Computed values

Ti2W5 (R-3m, #166); PBEsol (remark: without LO-TO splitting); highest phonon wavenumber at q = 0 (without LO–TO splitting) 292 cm⁻¹
Y6MgSi2S14 (P3, #143); r²SCAN (remark: without LO-TO splitting); highest phonon wavenumber at q = 0 (without LO–TO splitting) 567 cm⁻¹
YAgSe2 (P3m1); PBEsol (remark: without LO-TO splitting); highest phonon wavenumber at q = 0 (without LO–TO splitting) 209 cm⁻¹
CuS (copper monosulfide) (P63mc, #186); PBEsol (remark: without LO-TO splitting); highest phonon wavenumber at q = 0 (without LO–TO splitting) 333 cm⁻¹ [experiment: CuS (hexagonal covellite, P63/mmc): highest zone-centre phonon 474.6 cm⁻¹ (powder, nanostructure, Raman spectroscopy)]
Rh7Au (Fm-3m); PET-OMat-S (machine-learned potential) (remark: without LO-TO splitting); highest phonon wavenumber at q = 0 (without LO–TO splitting) 223 cm⁻¹
AuGaS2 (R-3m); SG4 (remark: without LO-TO splitting); highest phonon wavenumber at q = 0 (without LO–TO splitting) 442 cm⁻¹
ordered AlAs0.5P0.5 (P-4m2, #115); r²SCAN (remark: without LO-TO splitting); highest phonon wavenumber at q = 0 (without LO–TO splitting) 417 cm⁻¹
TaZn3 (P-6m2, #187); MACE-MPA-0 (machine-learned potential) (remark: without LO-TO splitting); highest phonon wavenumber at q = 0 (without LO–TO splitting) 174 cm⁻¹
Hf3Zr3CoSb2 (P-62m, #189); SG4 (remark: without LO-TO splitting); highest phonon wavenumber at q = 0 (without LO–TO splitting) 214 cm⁻¹
LaRu2 (Fd-3m, #227), at the lattice parameters of LaCo2; HSE06 (remark: without LO-TO splitting); highest phonon wavenumber at q = 0 (without LO–TO splitting) 246 cm⁻¹
scheelite-type SrMoO4 (I41/a); PBEsol, harmonic, on the crystal relaxed again in that (remark: without LO-TO splitting); highest phonon wavenumber at q = 0 (without LO–TO splitting) 887 cm⁻¹ [experiment: highest zone-centre phonon 887 cm⁻¹ (powder, Raman)]
Ba4RhAsBrCl (P2/m, #10); r2SCAN+D3(BJ) (remark: without LO-TO splitting); highest phonon wavenumber at q = 0 (without LO–TO splitting) 156 cm⁻¹
Sr3Hf3Sb2P4 (P-1); PBEsol (remark: without LO-TO splitting); highest phonon wavenumber at q = 0 (without LO–TO splitting) 318 cm⁻¹
CaFe2Al3 (P4/mmm), +1.12% shear strain between [110] and [001]; HSE06 (remark: without LO-TO splitting); highest phonon wavenumber at q = 0 (without LO–TO splitting) 346 cm⁻¹
In3Ga5P2As6 (R3m, #160), biaxially strained by +1.6% in the (0001) plane; PBEsol (remark: without LO-TO splitting); highest phonon wavenumber at q = 0 (without LO–TO splitting) 344 cm⁻¹
Hf2SnGeO8 (Cmmm, #65); PET-MAD-S 1.6 (machine-learned potential) (remark: without LO-TO splitting); highest phonon wavenumber at q = 0 (without LO–TO splitting) 802 cm⁻¹
RbFe(SeO4)2 (P321, #150); r2SCAN+U (remark: has imaginary modes; without LO-TO splitting); highest phonon wavenumber at q = 0 (without LO–TO splitting) 970 cm⁻¹
C2H3N (MeCN) (P21/c, #14), external pressure of 1.5 GPa; rVV10 (remark: without LO-TO splitting); highest phonon wavenumber at q = 0 (without LO–TO splitting) 3051 cm⁻¹ [experiment: C2H3N (P21/c) at ambient pressure: highest zone-centre phonon 3000 cm⁻¹ (81 K, infrared transmission)]
CO2 (carbon dioxide) (R-3m, #166), external pressure of 3 GPa; HSE06+D3 (remark: without LO-TO splitting); highest phonon wavenumber at q = 0 (without LO–TO splitting) 2410 cm⁻¹ [experiment: CO2 (alpha-CO2 (cubic), Pa-3): highest zone-centre phonon 2344 cm⁻¹ (film, 65 K, infrared transmission spectroscopy)]
MnFe8Pd2Ni (Pmm2, #25); PET-OMat-S (machine-learned potential) (remark: without LO-TO splitting); highest phonon wavenumber at q = 0 (without LO–TO splitting) 268 cm⁻¹
PdAu2Zn (P4mm, #99); PET-OMat-S (machine-learned potential) (remark: without LO-TO splitting); highest phonon wavenumber at q = 0 (without LO–TO splitting) 188 cm⁻¹
NiO (Fm-3m), +0.8% biaxial strain in the (001) plane; r²SCAN (remark: not the ground state; without LO-TO splitting); highest phonon wavenumber at q = 0 (without LO–TO splitting) 297 cm⁻¹ [experiment: NiO (Fm-3m): highest zone-centre phonon 399 cm⁻¹ (at room temperature, by infrared reflectivity, on a single crystal)]
Mg4RhCu3 (P4/mmm, #123); PBEsol (remark: without LO-TO splitting); highest phonon wavenumber at q = 0 (without LO–TO splitting) 307 cm⁻¹
Cs2KIrO6 (Fm-3m, #225); r²SCAN (remark: without LO-TO splitting); highest phonon wavenumber at q = 0 (without LO–TO splitting) 790 cm⁻¹